r²SCAN gives YZn6Ga2 [P4/mmm] an enthalpy of formation of -0.3 eV per atom.
revPBE predicts that LuMnO3 [P63cm] has an a of 6.105 Å and a lattice parameter c of 11.524 Å. In the lab, LuMnO3 (P63cm) shows a = 6.048, c = 11.383 Å (hexagonal, 298 K, synchrotron powder XRD).